Computed values

Compound & Symmetry & System & Functional & Remark & Result & measured \\
\hline
Mg2Ni3Si5 & Ibam & no spin & r2SCAN meta-GGA & - & density 4.37 g/cm^3; atomization energy per atom 4.39 eV atom⁻¹; DOS at the Fermi level 0.33 per eV per atom & - \\
K2C3O4F6 & Pnnm & - & PBE0 & - & volume per atom 16 Å³ per atom & - \\
rhombohedral Li1 S1 Si6 & R-3m, #166 & - & HSE06 with spin-orbit coupling where it matters & - & electron effective mass 0.36 mₑ & - \\
monoclinic calcium palladium oxide (Ca$_3$PdO$_4$) & C2/m, #12 & - & r²SCAN+rVV10 & - & volume per atom 13 Å³ per atom & - \\
tetragonal lithium scandium titanium oxide (LiScTiO$_4$) & P4$_1$22, #91 & - & r2SCAN meta-GGA & - & electron self-trapping energy 0.34 eV; depth of the electron polaron state below the conduction band minimum 1.27 eV; depth of the small electron polaron state localised on titanium 1.27 eV & - \\
cubic B3 Li1 N6 Sr4 & Im-3m, #229 & - & r²SCAN+rVV10 & - & density 3.86 g/cm^3; ΔE vs. competing phases -42 meV/atom; atomization energy per atom 5.40 eV atom⁻¹ & density 3.797 g/cm³ (cubic, X-ray density) \\
rutile-type SiO$_2$ & - & - & PBE0 & - & computed minimum direct band gap 8.019 eV & optical gap 8.75 eV (single crystal, 290 K, optical absorption threshold) \\
orthorhombic strontium nickel copper silicide (SrNi$_4$CuSi$_3$) & Cmcm, #63 & non-spin-polarized & r2SCAN meta-GGA & - & ΔH$_f$ -0.5 eV atom⁻¹ & - \\
orthorhombic H1 Na1 Se1 & Pmn2$_1$, #31 & - & HSE06 hybrid DFT & - & computed smallest valence-to-conduction band separation at the same k-point 3.52 eV & - \\
Ta3Ru5B2 & P4/mbm & - & DFT (PBE) & - & density 13.23 g/cm^3; ΔE vs. competing phases -73 meV/atom; atomization energy per atom 7.59 eV atom⁻¹; DOS at the Fermi level 0.14 per eV per atom & - \\
orthorhombic thallium indium selenide (TlInSe$_2$) & Cmc2$_1$, #36 & - & rev-vdW-DF2 & - & ΔH$_f$ -0.5 eV atom⁻¹ & - \\
monoclinic sodium hafnium oxide (Na$_2$HfO$_3$) & C2/m, #12 & - & r2SCAN meta-GGA & - & volume per atom 12 Å³ per atom & - \\
rhombohedral Lu-Co compound LuCo$_3$ & R-3m, #166 & - & r2SCAN meta-GGA & - & density 10.42 g/cm^3; ΔE vs. competing phases 12 meV/atom; atomization energy per atom 4.79 eV atom⁻¹ & - \\
monoclinic tantalum niobium carbide (TaNbC) & C2/m, #12 & neutral antisite Ta on the Nb sublattice (TaNb), (11-20)-oriented, in-plane biaxial strain of +1.5%, supercell size 24 atoms & DFT (PBE) & - & avg. 1NN radial relaxation around the defect (+ outward, − inward) -0.009 angstrom; maximum host-atom displacement 0.011 angstrom & - \\
rhombohedral B1 N9 & R3, #146 & - & r²SCAN, of the electrons alone & - & linear birefringence 0.333; optical index n 1.534 & - \\
MgCd3Zn2O6 & P3m1 & P3m1 order with 12% unlike pairs & PBE+D3(BJ) & doubtful: it includes the strain energy of another functional's geometry & configurational energy relative to the ordered P3m1 structure containing 25% unlike pairs -1.092 meV/atom & - \\
hexagonal Cs-Ba-Bi compound CsBaBi & P-62m, #189 & - & r²SCAN+rVV10 & - & density 5.47 g/cm^3; ΔE vs. competing phases 85 meV/atom; atomization energy per atom 2.70 eV atom⁻¹ & - \\
Pt & - & under 10 GPa pressure & DFT (PBEsol) & - & ρ(300 K) 7 uOhm cm & Pt (Fm-3m) at ambient pressure: resistivity 10.7 μΩ cm (printed as conductivity) \\
Bi2Al4O9 & Pbam & temperature: 300, bands: hse06, carriers: holes, doping: 19 & strained cells' levels (r²SCAN, without spin-orbit coupling) & - & valence-band deformation potential 1.0 eV & - \\
trigonal barium zinc vanadium oxide (BaZn$_2$V$_2$O$_8$) & P-3, #147 & - & r2SCAN meta-GGA & - & ε$_{inf}$ 3.22; minimum optical phonon frequency at q = 0 63 cm^-1; maximum phonon frequency ω$_{max}$ at Γ (with NAC) 1053 cm^-1 & - \\
NaBiTi2O6 & P4mm & - & HSE06 hybrid DFT & - & computed electronic band gap 3.1 eV & Bi0.5Na0.5TiO3 (rhombohedral perovskite, R3c): band gap 3.3 eV \\
rhombohedral Cr1 Si1 Te3 & R-3, #148 & - & r²SCAN+rVV10 & - & effective hole mass m$_h$* along the direction of largest mass 12.03 mₑ; energy separation between the highest and second-highest valence bands at the VBM k-point 0.00 eV; smallest vertical gap to the next band up among states near the conduction band edge 0.44 eV; minimum VB1–VB2 splitting over states near the VBM 0.00 eV & - \\
tetragonal sodium iron nitride (NaFeN$_2$) & I-42d, #122 & - & r2SCAN meta-GGA & - & ΔH$_f$ 0.0 eV atom⁻¹ & - \\
rhombohedral Ca2 I1 P1 & R-3m, #166 & - & DFT (PBEsol) & - & c$_{33}$ 57.06 GPa; c$_{44}$ 20.92 GPa; Hill-averaged Poisson ratio 0.240; polycrystalline longitudinal elastic wave velocity v$_l$ 4.426 km/s; transverse wave speed c$_T$ in a polycrystalline solid 2.589 km/s; elastic-constant Debye temperature T$_D$ 279.4 K & - \\